First-principles data

crystal & symmetry & case & functional & remark & result & lab value \\
\hline
NaCa$_{2}$SiN$_{3}$ & C2/m, monoclinic & - & r2SCAN, of the electrons alone, at long wavelengths & - & refractive index 2.151; birefringence 0.090 & - \\
tetragonal CsO$_{2}$ & - & +1% biaxial strain in the (110) plane & CHGNet 0.3.0 (machine-learned potential) & - & volume 25.8 Å³/atom & unstrained CsO2 (I4/mmm): volume 24.55 Å³/atom (diffraction) \\
TlHS & I4/m, tetragonal & - & a calculation of effective masses (r2SCAN on HSE06's structure, without spin-orbit coupling) & - & hole mass in the lightest direction 0.29 mₑ; hole mass in the heaviest direction 0.71 mₑ; holes' distance to the next band at their edge 0.64 eV; electrons' least distance to the next band, among the states near their edge 0.00 eV; holes' least distance to the next band, among the states near their edge 0.57 eV & - \\
GaF3 & R-3c & - & r2SCAN+rVV10 & - & static permittivity 6.2 & - \\
Sr$_{3}$LaBi$_{2}$ & Immm, orthorhombic & - & SevenNet-0 (machine-learned potential) & - & shear modulus (Hill average) 9.09 GPa; Young's modulus (Hill average) 24.31 GPa; highest zone-centre vibration of the computed cell 106.3 cm⁻¹; energy of mixing from Sr2Bi and La2Bi in the I4/mmm structure 25.78 meV/atom; Poisson's ratio (Hill average) 0.337; longitudinal speed of sound in a polycrystal 2.527 km/s & - \\
Si2CGe & Pmc21 & - & PET-MAD-S 1.6 (machine-learned potential) & - & energy of formation 0.18 eV/atom & - \\
LaCuGeH & P-3m1 & - & PBEsol with the coupling to phonons & - & Sommerfeld coefficient γ 5.23 mJ/(mol K²) & - \\
SnS$_{2}$ & - & sheet, two layers, parallel, S over S & MACE-MPA-0+D3(BJ) (machine-learned potential) & - & binding energy of the two layers 0.209 J/m² & - \\
Mg$_{2}$Ni$_{3}$B & R$\bar{3}$m, rhombohedral & - & DFT (r2SCAN) & - & lowest optical phonon at the zone centre (negative if imaginary) 125.5 cm⁻¹ & - \\
YLaCl$_{6}$ & P$\bar{6}$, hexagonal & +3% biaxial strain in the (0001) plane, other dimensions held & DFT (PBE) & - & computed smallest direct gap 3.800 eV & - \\
rutile-type OsO$_{2}$ & - & -4.5% biaxial strain in the (110) plane & DFT (PBE) & - & volume 10.3 Å³/atom & unstrained OsO2 (P42/mnm): volume 10.75 Å³/atom (diffraction) \\
hexagonal close-packed Lu & - & - & PET-MAD-S 1.6 (machine-learned potential) & without LO-TO splitting & top optical phonon 107 cm-1 & - \\
D023 MgAg$_{3}$ & - & - & DFT (PBEsol) & - & phonon-limited resistivity at 300 K along the best direction 3.02 μΩ cm; ratio of the highest to the lowest resistivity by direction 1.77; resistivity at 300 K of a square wire 8 nm wide 13.7 μΩ cm & - \\
half-Heusler TiCoSb & - & at 4 GPa & DFT (PBEsol) & - & lattice constant a 5.771 Å; density 7.899 g/cm³; mean distance to the nearest neighbour 2.499 Å; shortest distance from Sb to its first shell of neighbours 2.499 Å; longest distance from Sb to its first shell of neighbours 2.499 Å; change in volume -2.385 % & TiCoSb (half-Heusler, MgAgAs type, F-43m) at ambient pressure: a = 5.882 Å (ceramic, 300 K, X-ray powder diffraction with Ge standard) \\
fluorite-type BaF$_{2}$ & - & - & LDA (VWN) & - & hole mass (harmonic mean over directions) 3.466 m_e & - \\
BaP$_{2}$O$_{3}$N$_{2}$ & Pmn2$_{1}$, orthorhombic & - & DFT (r2SCAN) & - & volume 14.7 Å³/atom & - \\